Computed values

With r2SCAN, we obtain for Ba3Sc2WO9 (P-3m1) a vibrational entropy (50 K) of 27 J/(mol K), a vibrational entropy (100 K) of 98 J/(mol K), a vibrational entropy (200 K) of 237 J/(mol K), a vibrational entropy (298 K) of 350 J/(mol K), a vibrational entropy (600 K) of 582 J/(mol K) and a vibrational entropy (1000 K) of 765 J/(mol K). With r2SCAN, we obtain for orthorhombic MgSiP2 (Pna2_1, No. 33) a vibrational entropy (50 K) of 5.2 J/(mol K), a vibrational entropy (100 K) of 20.8 J/(mol K), a vibrational entropy (200 K) of 57.2 J/(mol K), a vibrational entropy (298 K) of 87.6 J/(mol K), a vibrational entropy (600 K) of 150.4 J/(mol K) and a vibrational entropy (1000 K) of 199.6 J/(mol K). Calculations on tetragonal Cs5Au3H (I4/mcm, No. 140) with r2SCAN yield a vibrational entropy (50 K) of 193.5 J/(mol K), a vibrational entropy (100 K) of 322.2 J/(mol K), a vibrational entropy (200 K) of 460.8 J/(mol K), a vibrational entropy (298 K) of 544.5 J/(mol K), a vibrational entropy (600 K) of 696.6 J/(mol K) and a vibrational entropy (1000 K) of 810.0 J/(mol K). Experimentally, Zn2SiO4 (R-3) has a standard entropy of 131.4 J/(mol K) (willemite, 298.15 K, calorimetry). Calculations on rhombohedral Zn2SiO4 (R-3, No. 148) with r2SCAN yield a vibrational entropy (50 K) of 9.1 J/(mol K), a vibrational entropy (100 K) of 34.3 J/(mol K), a vibrational entropy (200 K) of 86.1 J/(mol K), a vibrational entropy (298 K) of 129.5 J/(mol K), a vibrational entropy (600 K) of 228.2 J/(mol K) and a vibrational entropy (1000 K) of 311.5 J/(mol K). With r2SCAN, we obtain for orthorhombic KY2CuS4 (Cmcm, No. 63) a vibrational entropy (50 K) of 23.2 J/(mol K), a vibrational entropy (100 K) of 80.8 J/(mol K), a vibrational entropy (200 K) of 182.4 J/(mol K), a vibrational entropy (298 K) of 253.6 J/(mol K), a vibrational entropy (600 K) of 388.0 J/(mol K) and a vibrational entropy (1000 K) of 488.0 J/(mol K). With r2SCAN, we obtain for trigonal Li2SiF6 (P321, No. 150) a vibrational entropy (50 K) of 8.1 J/(mol K), a vibrational entropy (100 K) of 34.2 J/(mol K), a vibrational entropy (200 K) of 99.0 J/(mol K), a vibrational entropy (298 K) of 158.4 J/(mol K), a vibrational entropy (600 K) of 290.7 J/(mol K) and a vibrational entropy (1000 K) of 399.6 J/(mol K). In the lab, Na4UO5 (I4/m) shows a standard entropy of 247.5 J/(mol K) (polycrystal, 298.15 K, integration of low-temperature relaxation calorimetry). Calculations on tetragonal Na4UO5 (I4/m, No. 87) with r2SCAN yield a vibrational entropy (50 K) of 14 J/(mol K), a vibrational entropy (100 K) of 55 J/(mol K), a vibrational entropy (200 K) of 149 J/(mol K), a vibrational entropy (298 K) of 226 J/(mol K), a vibrational entropy (600 K) of 384 J/(mol K) and a vibrational entropy (1000 K) of 508 J/(mol K). Calculations on cubic MnSc2Se4 (Fd-3m, No. 227) with r2SCAN yield a vibrational entropy (50 K) of 26.6 J/(mol K), a vibrational entropy (100 K) of 84.7 J/(mol K), a vibrational entropy (200 K) of 179.9 J/(mol K), a vibrational entropy (298 K) of 244.3 J/(mol K), a vibrational entropy (600 K) of 362.6 J/(mol K) and a vibrational entropy (1000 K) of 450.8 J/(mol K). Experimentally, WS2 (P63/mmc) has a standard entropy of 67.8 J/(mol K) (tungstenite, 298.15 K). With r2SCAN+rVV10, we obtain for 2H-WS2 (P6_3/mmc, No. 194) a vibrational entropy (50 K) of 4.8 J/(mol K), a vibrational entropy (100 K) of 16.5 J/(mol K), a vibrational entropy (200 K) of 44.1 J/(mol K), a vibrational entropy (298 K) of 67.2 J/(mol K), a vibrational entropy (600 K) of 114.9 J/(mol K) and a vibrational entropy (1000 K) of 152.1 J/(mol K). With r2SCAN+rVV10, we obtain for orthorhombic RbKS (Pnma, No. 62) a vibrational entropy (50 K) of 22.5 J/(mol K), a vibrational entropy (100 K) of 55.5 J/(mol K), a vibrational entropy (200 K) of 100.8 J/(mol K), a vibrational entropy (298 K) of 129.3 J/(mol K), a vibrational entropy (600 K) of 180.6 J/(mol K) and a vibrational entropy (1000 K) of 218.7 J/(mol K). Calculations on Hf3GaC2 (P63/mmc) with r2SCAN yield a vibrational entropy (50 K) of 14.4 J/(mol K), a vibrational entropy (100 K) of 50.4 J/(mol K), a vibrational entropy (200 K) of 111.0 J/(mol K), a vibrational entropy (298 K) of 156.6 J/(mol K), a vibrational entropy (600 K) of 249.6 J/(mol K) and a vibrational entropy (1000 K) of 323.4 J/(mol K). Calculations on tetragonal MgGaN (P4/nmm, No. 129) with r2SCAN yield a vibrational entropy (50 K) of 4.5 J/(mol K), a vibrational entropy (100 K) of 16.8 J/(mol K), a vibrational entropy (200 K) of 43.8 J/(mol K), a vibrational entropy (298 K) of 66.3 J/(mol K), a vibrational entropy (600 K) of 112.8 J/(mol K) and a vibrational entropy (1000 K) of 149.7 J/(mol K). With r2SCAN, we obtain for monoclinic Cs2NaCo(CN)6 (P2_1/c, No. 14) a vibrational entropy (50 K) of 77 J/(mol K), a vibrational entropy (100 K) of 171 J/(mol K), a vibrational entropy (200 K) of 317 J/(mol K), a vibrational entropy (298 K) of 426 J/(mol K), a vibrational entropy (600 K) of 650 J/(mol K) and a vibrational entropy (1000 K) of 830 J/(mol K). With r2SCAN, we obtain for hexagonal Ca3GaN3 (P6_3/m, No. 176) a vibrational entropy (50 K) of 6.3 J/(mol K), a vibrational entropy (100 K) of 32.2 J/(mol K), a vibrational entropy (200 K) of 95.2 J/(mol K), a vibrational entropy (298 K) of 147.0 J/(mol K), a vibrational entropy (600 K) of 256.2 J/(mol K) and a vibrational entropy (1000 K) of 342.3 J/(mol K). With r2SCAN, we obtain for ScAlIrO6 (P-31c) a vibrational entropy (50 K) of 5.4 J/(mol K), a vibrational entropy (100 K) of 25.2 J/(mol K), a vibrational entropy (200 K) of 81.9 J/(mol K), a vibrational entropy (298 K) of 137.7 J/(mol K), a vibrational entropy (600 K) of 267.3 J/(mol K) and a vibrational entropy (1000 K) of 375.3 J/(mol K). In experiments on TlBr (Pm-3m), the standard entropy is 28.8 cal/(mol K) (single crystal, 298 K). With r2SCAN+rVV10, we obtain for orthorhombic TlBr (Cmcm, No. 63) a vibrational entropy (50 K) of 35.2 J/(mol K), a vibrational entropy (100 K) of 65.2 J/(mol K), a vibrational entropy (200 K) of 98.6 J/(mol K), a vibrational entropy (298 K) of 118.2 J/(mol K), a vibrational entropy (600 K) of 153.0 J/(mol K) and a vibrational entropy (1000 K) of 178.4 J/(mol K). With r2SCAN, we obtain for Sc2(SeO3)2(SeO4) (P21/c) a vibrational entropy (50 K) of 27 J/(mol K), a vibrational entropy (100 K) of 88 J/(mol K), a vibrational entropy (200 K) of 208 J/(mol K), a vibrational entropy (298 K) of 308 J/(mol K), a vibrational entropy (600 K) of 525 J/(mol K) and a vibrational entropy (1000 K) of 705 J/(mol K). With r2SCAN, we obtain for L12 MnZn3 (Pm-3m, No. 221) a vibrational entropy (50 K) of 10.8 J/(mol K), a vibrational entropy (100 K) of 43.6 J/(mol K), a vibrational entropy (200 K) of 99.2 J/(mol K), a vibrational entropy (298 K) of 136.0 J/(mol K), a vibrational entropy (600 K) of 204.0 J/(mol K) and a vibrational entropy (1000 K) of 254.4 J/(mol K). Measurements on BaO2 (I4/mmm) find a standard entropy of 22.62 cal/(mol K) (298 K). Calculations on orthorhombic BaO2 (Pnma, No. 62) with r2SCAN yield a vibrational entropy (50 K) of 9.3 J/(mol K), a vibrational entropy (100 K) of 30.0 J/(mol K), a vibrational entropy (200 K) of 65.1 J/(mol K), a vibrational entropy (298 K) of 89.4 J/(mol K), a vibrational entropy (600 K) of 137.1 J/(mol K) and a vibrational entropy (1000 K) of 174.0 J/(mol K). Calculations on cubic Ca3LaP3 (P2_13, No. 198) with r2SCAN yield a vibrational entropy (50 K) of 18.2 J/(mol K), a vibrational entropy (100 K) of 67.9 J/(mol K), a vibrational entropy (200 K) of 157.5 J/(mol K), a vibrational entropy (298 K) of 220.5 J/(mol K), a vibrational entropy (600 K) of 338.1 J/(mol K) and a vibrational entropy (1000 K) of 426.3 J/(mol K). With r2SCAN, we obtain for monoclinic Hf2ZrNi4As4 (Pm, No. 6) a vibrational entropy (50 K) of 29 J/(mol K), a vibrational entropy (100 K) of 111 J/(mol K), a vibrational entropy (200 K) of 255 J/(mol K), a vibrational entropy (298 K) of 355 J/(mol K), a vibrational entropy (600 K) of 540 J/(mol K) and a vibrational entropy (1000 K) of 680 J/(mol K). Calculations on BeCdSn2As4 (I-42m) with r2SCAN+rVV10 yield a vibrational entropy (50 K) of 38.4 J/(mol K), a vibrational entropy (100 K) of 101.6 J/(mol K), a vibrational entropy (200 K) of 201.6 J/(mol K), a vibrational entropy (298 K) of 271.2 J/(mol K), a vibrational entropy (600 K) of 404.0 J/(mol K) and a vibrational entropy (1000 K) of 504.8 J/(mol K). With r2SCAN+rVV10, we obtain for monoclinic BaSnS2 (P2_1/c, No. 14) a vibrational entropy (50 K) of 25.6 J/(mol K), a vibrational entropy (100 K) of 62.4 J/(mol K), a vibrational entropy (200 K) of 117.6 J/(mol K), a vibrational entropy (298 K) of 154.0 J/(mol K), a vibrational entropy (600 K) of 222.0 J/(mol K) and a vibrational entropy (1000 K) of 272.4 J/(mol K). With r2SCAN+U, we obtain for trigonal BaCaFe4O8 (P-31m, No. 162) a vibrational entropy (50 K) of 27 J/(mol K), a vibrational entropy (100 K) of 88 J/(mol K), a vibrational entropy (200 K) of 211 J/(mol K), a vibrational entropy (298 K) of 312 J/(mol K), a vibrational entropy (600 K) of 524 J/(mol K) and a vibrational entropy (1000 K) of 694 J/(mol K).